Calculated properties

compound	symmetry	case	functional	remark	computed direct band gap [eV]	observed
zinc-blende SiGe	F-43m	(1 1 0) surface plane, H-passivated thin film, t = 9.9 Å	HSE06@PBE	-	1.741	-
zinc-blende GaAs	-	-	HSE06 hybrid DFT	-	1.403	band gap = 1.42 eV (300 K, bulk)
Cd2V2O7	C2/m	(110) surface, 10.9 Å film	GGA-PBE	-	2.763	-
Sb2TeSe	P3m1	-	DFT-LDA	doubtful: the gap is so narrow that the bands may be crossed or inverted	0.109	-
cubic CdV2O6	Fm-3m	under 15 GPa pressure	HSEsol	-	0.956	-
6H-SiC	-	ε_[0001] = +1.6%, uniaxial	PBE0@PBE	-	4.771	unstrained SiC (3C, F-43m): smallest direct gap = 6.0 eV (298 K)
cubic ScAuGe	F-43m	-	DFT-LDA	-	1.050	-
2H-AlN	-	under biaxial strain of +2% in the (0001) plane	HSE06 hybrid DFT	-	5.055	unstrained AlN (2H, P63mc): band gap = 6.2 eV (direct)
trigonal CaMg2As2	P-3m1	same cell size and shape as CaMg2Sb2	HSE06@PBE	-	1.411	-
Ba2SnTiO6	P4/mmm	on the lattice of Sr2SnTiO6	GGA-PBE	-	2.167	-
In3Al2GaSe6	-	two-dimensional structure	DFT-LDA	-	1.635	-
CaF2	Fm-3m	at 8 GPa	LAK	-	8.434	CaF2 (Fm-3m) at ambient pressure: smallest direct gap = 12.1 eV (far-UV reflectance)
trigonal Y2InN3	P-3m1	under uniaxial strain of +2% in the [0001] direction, other dimensions fixed	GLLB-SC	-	2.271	-
CaZn3O4	R3m	-2.4% uniaxial strain along [11-20]	HSE06+D4	-	2.687	-
α-quartz SiO2	P3_221	-	r2SCANh	-	7.689	SiO2 (P42/mnm): optical gap = 8.75 eV (single crystal, 290 K, optical absorption threshold)
CdZnSe2	P-4m2	at 6 GPa	GW (G0W0 from PBE)	-	1.876	CdZnSe2 (alloy, F-43m) at ambient pressure: band gap = 2.1 eV (experimental value quoted from Adachi's 2009 compilation)
monoclinic Al4PAs3	Cm	(0 1 0) surface plane, 4.0-Å-thick slab	PBE0@PBE	-	3.665	-
wurtzite MgSe	P63mc	-	GW (G0W0 from PBE)	-	4.080	MgSe (zincblende, F-43m): band gap = 4.0 eV
ZnO	F-43m	+0.75% biaxial strain in the (001) plane	GGA-PBEsol	-	0.541	unstrained ZnO (zinc blende, F-43m): band gap = 3.27 eV
Ga3InN4	P-43m	-	GGA-PBEsol	-	0.983	Ga3InN4 (alloy, P63mc): band gap = 2.55 eV (film, 105 nm, 295 K, optical transmission)
trigonal InAl2N3	P-3m1	same cell size and shape as GaAl2N3	PBE0@PBE	-	6.087	-
tetragonal Ba2ZrTiO6	P4mm	initialized in the P4mm phase	GW (G0W0 from PBE)	-	3.967	-
WS2	-	two-dimensional structure, same cell size and shape as WSe2	HSEsol	-	1.741	-
rhombohedral B2PSb	R3m	under biaxial strain of +3% in the (0001) plane	GW (G0W0 from PBE)	-	1.714	-